Calculated properties

Formula, Space group, Case, Theory, Result, experiment
Al1 F6 Li3, "C2, no. 5", -, "r²SCAN, harmonic, at constant volume", harmonic heat capacity at 298 K by r2SCAN 194 J/(mol K), Al1 F6 Li3 (Pna21): heat capacity = 48.4 cal/(mol K) (298 K)
B2 Os2 Pr1, "Fddd, no. 70", -, "PBEsol, harmonic", ratio of the lowest phonon gap's upper edge to its lower (1 if there is no gap) by PBEsol 1.59; zero-point energy by PBEsol 55.8 meV per atom; vibrational entropy at 298 K by PBEsol 134.0 J/(mol K); harmonic heat capacity at 298 K by PBEsol 100.5 J/(mol K), -
Cd1 Te2 Zn1, "R3m, no. 160", -, DFT-PBEsol, lowest optical phonon at the zone centre (negative if imaginary) 33.50 cm⁻¹; mean linear thermal expansion coefficient at 300 K 7.354 10⁻⁶/K; mean Grüneisen parameter at 300 K 0.763; heat capacity at constant pressure at 300 K 97.36 J/(mol K); entropy at 298.15 K 176.72 J/(mol K), -
rock-salt CsCl, Fm-3m, -, DFT-PBEsol, mean linear thermal expansion coefficient at 300 K 36.31 10⁻⁶/K; mean Grüneisen parameter at 300 K 1.625; heat capacity at constant pressure at 300 K 51.82 J/(mol K); entropy at 298.15 K 104.64 J/(mol K), "CsCl (B2, Pm-3m): linear thermal expansion coefficient = 49.5 10⁻⁶/K (303 to 348 K), heat capacity = 52.63 J/(mol K) (298 K); CsCl (Pm-3m): Grüneisen parameter = 2.04, standard entropy = 101.17 J/(mol K) (298 K)"
Hf3 N4 Zr1, "Pm-3m, no. 221", -, DFT-PBEsol, mean linear thermal expansion coefficient at 300 K 6.049 10⁻⁶/K; mean Grüneisen parameter at 300 K 1.808; heat capacity at constant pressure at 300 K 160.32 J/(mol K); entropy at 298.15 K 170.48 J/(mol K), -
As3 P1 Y4, "Pm-3m, no. 221", -, DFT-PBEsol, mean linear thermal expansion coefficient at 300 K 9.666 10⁻⁶/K; mean Grüneisen parameter at 300 K 1.466; heat capacity at constant pressure at 300 K 190.40 J/(mol K); entropy at 298.15 K 256.40 J/(mol K), -
rutile NiF2, "P4_2/mnm, no. 136", -, "r²SCAN+U, quasi-harmonic to first order, at constant pressure, with the electrons' part, if any", heat capacity at constant pressure at 300 K by r2SCAN+U 63.0 J/(mol K), heat capacity = 15.31 cal/(mol K) (298 K)
hcp Mg, P63/mmc, -, DFT-PBEsol, lowest optical phonon at the zone centre (negative if imaginary) 129.0 cm⁻¹; mean linear thermal expansion coefficient at 300 K 22.65 10⁻⁶/K; thermal expansion coefficient across the c axis at 300 K 21.77 10⁻⁶/K; thermal expansion coefficient along the c axis at 300 K 24.40 10⁻⁶/K; mean Grüneisen parameter at 300 K 1.472; heat capacity at constant pressure at 300 K 24.45 J/(mol K), "linear thermal expansion coefficient = 25.2 10⁻⁶/K (293 K, 99.8% Mg), linear thermal expansion coefficient = 26.1 10⁻⁶/K (hcp, single crystal, in the basal plane, 293 to 373 K, direct dilatometry), linear thermal expansion coefficient = 26 10⁻⁶/K (along c, 293 K), Grüneisen parameter = 1.5, heat capacity = 24.62 J/(mol K) (hcp, 293 K)"
Ba2 F1 Ga2 H9, "R3, no. 146", -, "a learned potential, harmonic, on a structure that the potential relaxed and DFT didn't", ratio of the lowest phonon gap's upper edge to its lower (1 if there is no gap) by a learned potential 1.48; zero-point energy by a learned potential 131.0 meV per atom; vibrational entropy at 298 K by a learned potential 249 J/(mol K), -
Hg1 Mg1 Se2, "R3m, no. 160", -, DFT-PBEsol, lowest optical phonon at the zone centre (negative if imaginary) 31.25 cm⁻¹; mean linear thermal expansion coefficient at 300 K 3.332 10⁻⁶/K; mean Grüneisen parameter at 300 K 0.342; heat capacity at constant pressure at 300 K 94.76 J/(mol K); entropy at 298.15 K 165.40 J/(mol K), -
Be1 Li2 O4 Si1, "I-4, no. 82", -, "r²SCAN, harmonic, at constant volume", harmonic heat capacity at 298 K by r2SCAN 121.6 J/(mol K), -
YP, Fm-3m, -, DFT-PBEsol, mean linear thermal expansion coefficient at 300 K 8.925 10⁻⁶/K; mean Grüneisen parameter at 300 K 1.425; heat capacity at constant pressure at 300 K 45.94 J/(mol K); entropy at 298.15 K 54.74 J/(mol K), -
Ba1 Li2 Se4 Si1, "Ama2, no. 40", temperature: 300, "PET-OMAD, anharmonic (SCPH), at 300 K, on a structure that the potential relaxed and DFT didn't", volume at 300 K by SCPH in a learned potential 25.68 Å³ per atom; vibrational entropy at 300 K by SCPH in a learned potential 270.4 J/(mol K), -
Cd1 Hg1 S2, "P-4m2, no. 115", -, DFT-PBEsol, lowest optical phonon at the zone centre (negative if imaginary) 34.14 cm⁻¹; mean Grüneisen parameter at 300 K 0.357; heat capacity at constant pressure at 300 K 93.32 J/(mol K); entropy at 298.15 K 160.12 J/(mol K), -
MgPd6BBi, F-43m, -, "PBEsol, quasi-harmonic to first order, at constant pressure, with the electrons' part, if any", heat capacity at constant pressure at 300 K by PBEsol 216.0 J/(mol K), -
AgBiSn3Te5, R3m, temperature: 600, "PET-OMAD, anharmonic (SCPH), on a structure that the potential relaxed and DFT didn't", vibrational free energy at 600 K by SCPH in a learned potential -268.5 meV per atom; vibrational entropy at 600 K by SCPH in a learned potential 681 J/(mol K); temperature from which it is stable by SCPH in a learned potential 0.0 K, -
Ba1 Bi1 Li1, "P6_3/mmc, no. 194", -, PET-OMAD-S (machine-learned potential), lowest optical phonon at the zone centre (negative if imaginary) 54.68 cm⁻¹; mean linear thermal expansion coefficient at 300 K 11.29 10⁻⁶/K; thermal expansion coefficient across the c axis at 300 K 26.98 10⁻⁶/K; thermal expansion coefficient along the c axis at 300 K -20.10 10⁻⁶/K; mean Grüneisen parameter at 300 K 0.732; heat capacity at constant pressure at 300 K 71.43 J/(mol K), -
Cd1 Pb2 S3, "P-3m1, no. 164", -, PET-OMAD-S (machine-learned potential), entropy at 298.15 K 260.46 J/(mol K), -
Al5 B4 Mo4 Ni3, "Pmmm, no. 47", -, "a learned potential, quasi-harmonic to first order, at constant pressure, on a structure that the potential relaxed and DFT didn't", heat capacity at constant pressure at 300 K by a learned potential 326 J/(mol K), -
Mg1 O1, -, -, PET-OMAD-S (machine-learned potential), mean linear thermal expansion coefficient at 300 K 10.93 10⁻⁶/K; mean Grüneisen parameter at 300 K 1.603; heat capacity at constant pressure at 300 K 37.92 J/(mol K); entropy at 298.15 K 27.68 J/(mol K), "linear thermal expansion coefficient = 13 10⁻⁶/K (ceramic, 298 to 973 K), Grüneisen parameter = 1.59 (298 K), heat capacity = 37.15 J/(mol K) (periclase, 298 K), standard entropy = 6.4 cal/(mol K) (298 K, low-temperature heat capacity)"
Cd2 K3 Sb3 Zn1, "P-62m, no. 189", -, "a learned potential, harmonic, on a structure that the potential relaxed and DFT didn't", ratio of the lowest phonon gap's upper edge to its lower (1 if there is no gap) by a learned potential 1; zero-point energy by a learned potential 19.4 meV per atom; vibrational entropy at 298 K by a learned potential 411.3 J/(mol K), -
lonsdaleite Ge, -, initial structure: lonsdaleite, PET-OMAD-S (machine-learned potential), entropy at 298.15 K 33.19 J/(mol K), "Ge (cubic, Fd-3m): standard entropy = 31.09 J/(mol K) (298.15 K)"
Os1 Sb1 Ta1, "F-43m, no. 216", element: Sb, "r²SCAN, harmonic", ratio of the lowest phonon gap's upper edge to its lower (1 if there is no gap) by r2SCAN 1; zero-point energy by r2SCAN 29.4 meV per atom; vibrational entropy at 298 K by r2SCAN 101.1 J/(mol K); harmonic heat capacity at 298 K by r2SCAN 71.1 J/(mol K); mean frequency of Sb's vibrations by r2SCAN 170 cm⁻¹; root-mean-square displacement of Sb along one axis at 298 K by r2SCAN 0.059 Å, -
Au1 Li6 Zn1, "Pm-3, no. 200", -, "a learned potential, quasi-harmonic to first order, at constant pressure, on a structure that the potential relaxed and DFT didn't", heat capacity at constant pressure at 300 K by a learned potential 185.6 J/(mol K), -
D022-TiGa3, -, -, r²SCAN with the coupling to phonons, Sommerfeld coefficient γ in r2SCAN 3.75 mJ/(mol K²), Sommerfeld coefficient = 3.6 mJ/(mol K²) (tetragonal)
K3 Mg4 Na1 Sb4, "I4mm, no. 107", -, PET-OMAD-S (machine-learned potential), mean linear thermal expansion coefficient at 300 K 23.92 10⁻⁶/K; mean Grüneisen parameter at 300 K 1.273; heat capacity at constant pressure at 300 K 295.1 J/(mol K); entropy at 298.15 K 476.5 J/(mol K), -
HfCoH6, F-43m, -, "PBEsol, harmonic", ratio of the lowest phonon gap's upper edge to its lower (1 if there is no gap) by PBEsol 1.37; zero-point energy by PBEsol 162.9 meV per atom; vibrational entropy at 298 K by PBEsol 84.0 J/(mol K); harmonic heat capacity at 298 K by PBEsol 82.4 J/(mol K), -
Ba2 Ni1 O6 U1, "Fm-3m, no. 225", element: Ni, "PBEsol, harmonic", ratio of the lowest phonon gap's upper edge to its lower (1 if there is no gap) by PBEsol 1.15; zero-point energy by PBEsol 49.4 meV per atom; vibrational entropy at 298 K by PBEsol 263 J/(mol K); harmonic heat capacity at 298 K by PBEsol 212 J/(mol K); mean frequency of Ni's vibrations by PBEsol 211 cm⁻¹; root-mean-square displacement of Ni along one axis at 298 K by PBEsol 0.067 Å, -
alpha-Ti, P63/mmc, -, DFT-PBEsol, lowest optical phonon at the zone centre (negative if imaginary) 126.9 cm⁻¹; mean linear thermal expansion coefficient at 300 K 7.455 10⁻⁶/K; mean Grüneisen parameter at 300 K 1.105; heat capacity at constant pressure at 300 K 24.31 J/(mol K); entropy at 298.15 K 31.73 J/(mol K), "linear thermal expansion coefficient = 8.5 10⁻⁶/K (hexagonal), Grüneisen parameter = 1.15 (295 K, from tabulated expansion), heat capacity = 24.9 J/(mol K) (alpha, hexagonal, 288 K, commercially pure), standard entropy = 30.7 J/(mol K) (hexagonal, 298 K)"
Al3 Ba1 H3 Si3 Sr2, "R3, no. 146", -, PET-OMAD-S (machine-learned potential), mean linear thermal expansion coefficient at 300 K 14.89 10⁻⁶/K; mean Grüneisen parameter at 300 K 1.313; heat capacity at constant pressure at 300 K 224.5 J/(mol K); entropy at 298.15 K 277.9 J/(mol K), -
Ge1 Mg1 N2, "I-42d, no. 122", -, DFT-PBEsol, lowest optical phonon at the zone centre (negative if imaginary) 249.5 cm⁻¹; mean electronic relative permittivity 5.098; mean linear thermal expansion coefficient at 300 K 3.864 10⁻⁶/K; mean Grüneisen parameter at 300 K 0.745; heat capacity at constant pressure at 300 K 69.48 J/(mol K); entropy at 298.15 K 58.80 J/(mol K), -
C2 Ca1 Cd1 O6, "R-3, no. 148", -, DFT-PBEsol, mean linear thermal expansion coefficient at 300 K 7.599 10⁻⁶/K; mean Grüneisen parameter at 300 K 0.855; heat capacity at constant pressure at 300 K 162.5 J/(mol K); entropy at 298.15 K 190.2 J/(mol K), -